Li3As (trilithium arsenide) (Fm-3m, #225) was studied in r2SCAN (remark: doubtful), where its volume equals 14 Å³ per atom. Measurements on Li3As (P63/mmc) find a volume of 16.27 Å³/atom (diffraction).
Within r2SCAN, Gd2MgSiO6 (P21/c, #14) is found to have a formation energy of -3.4 eV per atom.
Sb2O2(SO4) (C2, #5) (orbitals: O S Sb) was studied in r²SCAN+D4, where its calculated excess of a free layer's least direct gap over its band gap equals 0.16 eV, its depth of a free layer's highest filled level below the vacuum's equals 6.60 eV, its step in the vacuum level across a free layer equals 0.00 eV, its calculated excess of a free layer's band gap over the crystal's equals 0.64 eV and its net moment of a free layer equals 0 μB per nm².
Fe2P-type barium diiodide was studied in PBE, where its formation energy equals -1.8 eV per atom. In experiments on BaI2 (Pnma), the formation enthalpy is -602 kJ/mol (298 K).
Within GFN1-xTB (tight binding), InGaAlP3 (P3m1) is found to have a lowest optical phonon at the zone centre (negative if imaginary) of 50.46 cm⁻¹.
Within PBEsol with the coupling to phonons, L11 PtAg is found to have a Sommerfeld coefficient γ of 2.22 mJ/(mol K²).
HgMo6S8 Chevrel phase was studied in r2SCAN, where its volume equals 19 Å³ per atom.
SrHgO2 (R-3m, #166) was studied in PET-OMat-S (machine-learned potential), where its mean lattice thermal conductivity at 300 K equals 8.421 W/(m K), its lattice thermal conductivity across the c axis at 300 K equals 6.653 W/(m K), its lattice thermal conductivity along the c axis at 300 K equals 11.96 W/(m K) and its mean lattice thermal conductivity at 300 K with a single isotope of each element equals 8.478 W/(m K).
Ti2GeO6 (C2, #5) was studied in HSE06, where its formation energy equals -2.6 eV per atom.
Ca2B2O5 (dicalcium diborate) (P-1, #2) was studied in r2SCAN, where its net magnetic moment equals 0.0 μB per atom.
Within HSE06, GaPN2 (Cc, #9) is found to have a formation energy of -0.3 eV per atom.
ordered AsTe0.5Se0.5 (P21/m, #11) was studied in vdW-DF-cx, where its formation energy equals 0.0 eV per atom.
Within r2SCAN, LaNb3O6 (Immm, #71) is found to have a largest atomic moment of 0.27 μB, a magnetisation of 0.09 T, a size of the spin polarisation at Fermi level of 86 % and a lead of parallel spins over the best other order of 4.4 meV per magnetic atom.
TaHgPbBi (P4/nmm, #129) was studied in anisotropic Eliashberg theory in PBEsol, where its superconducting temperature by anisotropic Eliashberg theory equals 3.7 K.
CmTa4C5 (C2/m, #12) was studied in r2SCAN, where its shear modulus equals 178.8 GPa and its Young's modulus equals 436 GPa.
Within r²SCAN+rVV10, CdI2-type palladium ditelluride is found to have a density of 8.18 g/cm³, an energy above competing phases of -52 meV/atom, a cohesive energy of 3.50 eV/atom and a states at Fermi level of 0.47 per eV per atom. Experiment gives it a density of 8.29 g/cm³ (CdI2 type, polycrystal).
Ba2Co2O5 (P4/mmm, #123) was studied in r2SCAN, where its strain at the best match to Fe(001) that keeps its symmetry equals 3.3 %, its smallest cell that fits Fe(001) within 2% equals 74 Å², its strain at the best simple match to Fe(001) that keeps its symmetry equals 3.3 % and its strain at the best simple match to Fe(001) equals 3.3 %.
Within r2SCAN, BeCO3 (Ama2) is found to have a density of 2.22 g/cm³ and a cohesive energy of 6.03 eV/atom.
CdZnP2O7 (C2, #5) was studied in r2SCAN, where its formation energy equals -2.1 eV per atom.
ordered In0.25Ga0.5Al0.25P (I-42m, #121) was studied in PBEsol (remark: without LO-TO splitting), where its highest zone-center phonon frequency equals 445 cm⁻¹.
Within r2SCAN, NiPS (Pmn21, #31) is found to have a highest vibration at Γ, without the longitudinal shift of 447 cm⁻¹, a lowest optical vibration of 154 cm⁻¹ and a root-mean-square frequency of the vibrations of 268 cm⁻¹.
Within a symmetry test for polarity (on r²SCAN+rVV10's structure), TlCl3 (thallic chloride) (I4/mmm, #139) is found to have an ideal switching field of 0.0 MV/cm.
Within HSE (33% exact exchange) defect energies in mass action, GaAs, doped with 10^20.7 cm⁻³ Zn, grown at 1000 °C with anion share 0.7 and 10^−1 bar of hydrogen, annealed at 475 °C is found to have a log10 of the holes per cm³ of 20.52, a log10 of the solubility per cm³ of 20.35 and a supersaturation of 0.141 eV.
MnMoO4 (manganese(II) molybdate) (F-43m, #216) was studied in r²SCAN+U, where its largest atomic moment equals 4.01 μB, its magnetisation equals 0.00 T and its lead of parallel spins over the best other order equals -9.2 meV per magnetic atom.
Within PBE, ScMoGa2 (Pmm2, #25) (biaxially strained by -1% in the (001) plane) is found to have a calculated band gap of 0.0 eV.
NaCrIBr2 (Pnma, #62) was studied in r²SCAN+rVV10, where its net magnetic moment equals 0.8 μB per atom.
RbBiTi2O6 (P4/mmm) was studied in r²SCAN, of the electrons alone, where its birefringence equals 0.116 and its refractive index equals 2.048.
CdAl2S4 (cadmium aluminum sulfide) (P-42c, #112) was studied in r2SCAN, where its net magnetic moment equals 0.0 μB per atom.
Within HSE06, NaGaO2 (sodium metagallate) (R-3m, #166) is found to have a net magnetic moment of 0.0 μB per atom.
ordered Hf0.5Zr0.5GeO4 (P2, #3) (biaxially strained by -0.5% in the (100) plane) was studied in HSE06@PBE, where its calculated band gap equals 5.5 eV.
Mn2FeWO6 (R3, #146) was studied in r2SCAN, where its density equals 6.66 g/cm³, its energy above competing phases equals 70 meV/atom and its cohesive energy equals 5.60 eV/atom.
KCo2O4H (P-3m1, #164) was studied in r2SCAN, where its highest vibration at Γ, without the longitudinal shift equals 1352 cm⁻¹, its frequency of the strongest infrared line equals 1308 cm⁻¹, its share of the strongest infrared line in the strength of all equals 67 %, its strength of the strongest infrared line equals 6859 km/mol per formula unit and its strength per volume of all the infrared lines equals 139.04 km/mol per Å³.